| formula | symmetry | case | theory | V/N [Å³/atom] | measured |
|---|---|---|---|---|---|
| KNa2GdBr6 | R3 | - | r2SCAN+rVV10 | 32 | - |
| LiZn2InO4 | I-42m | - | r2SCAN+D3(BJ) | 12 | - |
| CoCrGeO₆ | #102 | - | r2SCAN+U | 9 | - |
| AlGa₃O₄ | #5 | - | DFT (PBEsol) | 13 | - |
| HfZrRu₂ | #225 | - | r2SCAN meta-GGA | 17 | - |
| PoO(TeO₃) | #15 | - | r2SCAN+rVV10 | 16 | - |
| TlAlPo₂ | #140 | - | DFT (PBEsol) | 32 | - |
| SrAlSi | #194 | - | r2SCAN meta-GGA | 25 | - |
| CuCrHfSe4 | Imma | - | r2SCAN meta-GGA | 22 | - |
| TaCoSi | #216 | - | r2SCAN meta-GGA | 15 | - |
| La₂AuGe | #123 | - | DFT (PBEsol) | 25 | - |
| TiNiAl₂ | #123 | - | r2SCAN meta-GGA | 14 | - |
| Ta₄Nb₇Mo | #139 | - | r2SCAN meta-GGA | 18 | - |
| Ag₄Co₃IrTe₈ | #166 | - | SevenNet-l3i5 (machine-learned potential) | 26 | - |
| NbAl5 | P6322 | - | r2SCAN meta-GGA | 16 | - |
| Cr₅B₃ | #140 | - | r2SCAN meta-GGA | 9 | volume = 9.18 Å³/atom (diffraction) |
| rock-salt rubidium fluoride | #225 | - | optB88-vdW | 22 | volume = 22.43 Å³/atom (diffraction) |
| C₇H₁₀O₅ | #4 | at 6 GPa | PET-OMAD-S+D3(BJ) (machine-learned potential) | 7 | C7H10O5 (P21) at ambient pressure: volume = 8.64 Å³/atom (293 K, diffraction) |
| Sb₄Se₃SI₄ | #6 | - | r2SCAN+rVV10 | 32 | - |
| HfTaSi | #46 | - | PET-MAD-S 1.6 (machine-learned potential) | 17 | - |
| La₄SiAsTe₂ | #10 | - | r2SCAN+rVV10 | 32 | - |
| MgMn(OH)₂Cl₂ | #156 | - | r2SCAN+U+rVV10 | 13 | - |
| Sb3Se2 | I4/mmm | - | r2SCAN+rVV10 | 26 | - |
| Ti2RhPdGa2 | P-6m2 | - | vdW-DF3-opt1 | 15 | - |
| Ta₃Pt₂N | #213 | - | r2SCAN meta-GGA | 14 | - |
| zinc metasilicate | #72 | -2% uniaxial strain parallel to [001] | r2SCAN meta-GGA | 14 | unstrained ZnSiO3 (C2/c): volume = 11.05 Å³/atom (diffraction) |
| CsRbNaAlH₆ | #216 | (001)-plane biaxial strain: +0.5% | DFT-LDA | 14 | - |
| TaRu₃Al₂ | #123 | - | r2SCAN+SOC | 14 | - |
| PtPd2 | I4/mmm | - | BEEF-vdW | 16 | - |
| Ca₁₂AuZn₆ | #204 | - | r2SCAN meta-GGA | 30 | - |
| rubidium hexaiodopalladate(IV) | #225 | - | r2SCAN meta-GGA | 40 | volume = 38.87 Å³/atom (diffraction) |
| WGaF₆ | #216 | - | PET-MAD-S 1.6 (machine-learned potential) | 19 | - |